Laboratory data

Q: What unit cell volume has been measured for TmTe (Fm-3m, Z = 4, diffraction)?
A: 254.6 Å³, or 31.82 Å³ per atom.

Q: What unit cell volume has been measured for NdFe4P12 (Im-3, Z = 2, X-ray diffraction)?
A: 476 Å³, or 14.00 Å³ per atom.